DFT results

Formula  Space group  System  Theory  Remark  Result  experiment
monoclinic Mg2C3  C2/m, no. 12  B at the C position (B_{C}), Wyckoff 2a (0, 0, 0), at the chemical potential limit that most favors the defect  r2SCAN with HSE06 band edges  further charges may be stable  formation energy with Fermi level in mid gap 0.22 eV  -
triclinic C16H28CuN2O10S4  P-1, no. 2  -  r2SCAN+rVV10  -  electron density of states mass 2.8 m_e; effective density of conduction states at 300 K 1.2e+20 per cm³; distance to the next conduction band of its spin 0.28 eV; distance to the conduction bottom of the other spin 0.00 eV; hole mass 24 m_e; hole density of states mass 7.7 m_e  -
ZnN2H4Te  P1  -  r2SCAN+rVV10  -  volume 12.8 Å³ per atom  ZnN2H4Te (P21): volume = 13.15 Å³/atom (293 K, diffraction)
antiperovskite Mn3AgN  Pm-3m  -  BEEF-vdW  not the ground state  density of states within about 0.2 eV of the Fermi level 0.414 states/eV per atom; spin polarisation near the Fermi level -8.96 %; largest spin moment on one atom 3.357 μB  ordered moment = 3.1 μB (for Mn)
tetragonal Ag6TaVS8  P-4m2, no. 115  -  HSE06 with spin–orbit coupling  -  undoped Seebeck coefficient (900 K) 963 μV/K  -
tetragonal Ni2AuIn  P4/mmm, no. 123  -  MACE-MPA-0 (machine-learned potential)  -  bulk modulus 136 GPa  -
monoclinic Be2Si2As3P  C2, no. 5  C at the P position (C_{P})  HSE06  -  transition level above valence band (0/-1) 0.05 eV; transition level below conduction band (0/-1) 1.56 eV  -
monoclinic Mg2ZrO4  C2/m, no. 12  -  r2SCAN  -  elastic constant (C11) 186 GPa; elastic constant (C12) 83.5 GPa; elastic constant (C13) 110 GPa; elastic constant (C22) 266 GPa; elastic constant (C23) 97.1 GPa; elastic constant (C33) 253 GPa  -